DFT results

Formula, Space group, System, Functional, Remark, Result, measured
Ag2CaGeS4, I222, "(100)-oriented surface, slab thickness = 6.8 Å", DFT (PBEsol), -, surface ionisation energy 5.67 eV, -
HgCuAgSiSe4, I-4, silver vacancy, DD-RSH-CAM, -, (0/-) thermodynamic transition level above the valence band edge 0.04 eV; (0/-) thermodynamic transition level below the conduction band edge 1.09 eV, -
X1-Gd2SiO5, -, (100)-oriented surface, r2SCAN meta-GGA, -, surface ionisation energy 5.57 eV, -
Ba2SiSe3S, P21/m, -, r²SCAN+rVV10, -, ∂E_g/∂p -14.2 meV/GPa; computed bandgap volume deformation potential α_V 0.41 eV; computed a_V (lowest direct gap) 0.27 eV; inverse volume compressibility 28.6 GPa, -
ReW2Ti, F-43m, -, r2SCAN meta-GGA, -, computed E_g 0.00 eV, -
InAlSb2, R3m, at 600 K, r²SCAN+rVV10, -, size of cubic forces relative to harmonic forces in per cent for classical thermal motion 25; four-phonon scattering as a percentage of all scattering of heat-carrying phonons 29; off-diagonal contribution to lattice thermal conductivity in percent 1, -
CuRh4Fe, P4/mmm, -, r2SCAN meta-GGA, -, Fermi-level DOS projected onto Fe 3d orbitals (per eV per Fe atom) 0.61; Fermi-level DOS projected onto Rh 4d orbitals (per eV per Rh atom) 1.58; Fermi-level DOS projected onto Cu 3d orbitals (per eV per Cu atom) 0.48, -
BeHgZn2S4, R3m, "(11-20) surface, 3.8 Å film", r2SCAN meta-GGA, -, surface ionisation energy 6.47 eV, -
FeMn3, Cmmm, -, r2SCAN meta-GGA, -, Fe-site V_zz 1.00 ×10²¹ V/m²; asymmetry parameter of the electric field gradient at Fe 0.51, -
P4/nmm SrTiN2(001) on I-43m Li3NbO4(100), -, -, r²SCAN+rVV10, -, work of separation 0.916 J/m²; smallest cross-interface atomic separation 2.18 Å; interface dipole barrier -1.77 eV, -
chalcopyrite AlAgSe2, -, substitutional silicon impurity at the aluminum site, r²SCAN with HSE06 band edges, -, zero-phonon line energy E_ZPL for capture of a hole by the defect with charge -1 1.96 eV; E_rel (h⁺ capture at q = -1) 0.77 eV; peak photon energy emitted if hole capture by the -1 charge state is radiative 1.19 eV; emission linewidth at 300 K for hole capture by the -1 charge state 0.48 eV, -
MnCmGeO5, P-1, -, r²SCAN+U, -, Cm magnetic moment 6.37 μB, -
rock-salt CsH, -, -, r²SCAN+rVV10 and r²SCAN, -, wavenumber of the most intense infrared band 438 1/cm; absolute infrared intensity of the most intense band 3641 km/mol; total integrated IR intensity 3641 km/mol; highest polar LO phonon frequency 726 1/cm, -
Rb2S2, P-62m, electron transport, r²SCAN+SOC, -, maximum PF/τ at 300 K with a Seebeck coefficient of at least 100 μV/K in magnitude 5.7 ×10¹⁰ W/(m K² s); maximum PF/τ at 600 K with a Seebeck coefficient of at least 100 μV/K in magnitude 26 ×10¹⁰ W/(m K² s), -
L12 Pt3Fe, -, (001)-plane biaxial strain: +0.8%, DFT-LDA, not the ground state, atomic volume 14.1 Å³ per atom, unstrained Pt3Fe (Pm-3m): volume 14.42 Å³/atom (diffraction)
ordered VW1.5Mo0.5, C2/m, -, r2SCAN meta-GGA, -, elastic tensor component C11 456 GPa; elastic tensor component C12 171 GPa; elastic tensor component C13 182 GPa; elastic tensor component C22 463 GPa; elastic tensor component C23 172 GPa; elastic tensor component C33 452 GPa, -
FeCoCuF6, P42nm, -, r²SCAN+U, -, root-mean-square displacement of Cu along one axis at 298 K 0.095 Å; root-mean-square displacement of Co along one axis at 298 K 0.093 Å; root-mean-square displacement of Fe along one axis at 298 K 0.093 Å; root-mean-square displacement of F along one axis at 298 K 0.122 Å, -
Ir6CrW, P-6m2, -, r2SCAN meta-GGA, -, reflectance trough wavelength 690 nm; R_min at the reflectivity dip 57 %, -
AlMgGd3S7, P63, Mössbauer hyperfine parameters of 155Gd, r2SCAN meta-GGA, -, δ(Gd) relative to the SmPd3 source 0.57 mm/s; nuclear quadrupole coupling constant of gadolinium -4.91 mm/s; Gd-site V_zz -11.2 ×10²¹ V/m²; asymmetry parameter of the electric field gradient at Gd 0.25, -
C7H6BNO3, P21/c, -, r²SCAN+rVV10, -, avg. Bader charge (C) 0.09 e; avg. Bader charge (H) 0.25 e; avg. Bader charge (B) 2.29 e; avg. Bader charge (O) -1.22 e; avg. Bader charge (N) -0.74 e, -
Cs2Mg2Te3, C2/m, -, r²SCAN+SOC, -, energy separation of the spin-split valence bands 0.00 meV; valence-band spin-splitting strength α_v 0.00 eV Å; spin-orbit-induced spin splitting in the conduction band 0.00 meV; CB spin-splitting coefficient α 0.00 eV Å, -
VTiO3, R32, "neutral vanadium vacancy, 40 atoms/cell", DFT (PBEsol), "doubtful: the moment doesn't fit the electron count, so bands are partly filled on this k-mesh", total spin moment per cell 1.446 μB; largest local spin magnetic moment μ_spin 1.406 μB, -
AlGaBeTe4, I-4, -, DD-RSH-CAM with spin-orbit coupling, -, computed E_g 1.69 eV, -
VNb3TiTe2Se6, P63/mmc, "double counting: fixed, kelvin: 600", "PBEsol+DMFT at 600 K with a fixed double counting, paramagnetic", -, DMFT gap in the paramagnetic phase 0.0 eV; effective mass enhancement from dynamical mean-field theory 1.71; DMFT-calculated electronic heat capacity coefficient per f.u. 16.6 mJ/(mol K²); maximum single-axis long-lived local moment of the paramagnetic phase from DMFT 0.64 μB; largest instantaneous local magnetic moment along one axis from DMFT 1.89 μB, -
Ca6GaN5, P63/mcm, -, r²SCAN+SOC, "The undoped crystal's own electrons and holes change the coefficient by 10 μV/K or more up to 10¹⁹ per cm³ at 900 K, and the second set's often at heavier doping and lower temperature too. Those values, of which some even have their sign reversed, hang on the gap, and on giving electrons and holes the same relaxation time. r2SCAN usually makes a gap too narrow", "σ/τ (undoped, 600 K) 0.00035 ×10¹⁸ per Ω m s; σ/τ (undoped, 900 K) 0.021 ×10¹⁸ per Ω m s", -
GaMg2CuS4, I-42m, "sulfur vacancy, growth conditions giving the lowest defect formation energy", r²SCAN with HSE06 band edges, -, ΔH_f (E_F = E_VBM + E_g/2) 2.29 eV, -
hexagonal ZnTe, P63mc, (10-10)-plane biaxial strain: -0.8%, HSE06 hybrid DFT, -, lattice parameter c 7.071 Å; mass density 5.585 g cm⁻³; average nearest-neighbor distance 2.649 Å; minimum first-shell distance around Te 2.649 Å; longest Te–neighbour distance in the first coordination sphere 2.656 Å; ε_⊥ (normal to the (10-10) plane) 0.580 %, "unstrained ZnTe (F-43m): density 5.64 g/cm³ (300 K); unstrained ZnTe (wurtzite, P63mc): a = 4.31, c = 7.09 Å (298 K)"
NpY2Rb3Se6, C2/m, -, r²SCAN+rVV10, -, Y-site V_zz 1.26 ×10²¹ V/m²; asymmetry parameter of the electric field gradient at Y 0.09, -
PdTiAs, P-62m, -, r²SCAN+rVV10, -, atomic volume 15.7 Å³ per atom, -
Sc3NiGa2Al3, P-62m, -, r2SCAN meta-GGA, -, bulk modulus K 105 GPa, -
CuPt4Pd, P4/mmm, -, r2SCAN meta-GGA, -, Pd magnetic moment 0.26 μB; Cu magnetic moment 0.03 μB, -
PdNiY2C, P4/mmm, -, r2SCAN meta-GGA, -, shear modulus μ 55.1 GPa; tensile modulus 143 GPa; ν 0.30; mass density 6.64 g cm⁻³; inverse volume compressibility 117 GPa; universal anisotropic index 1.2, -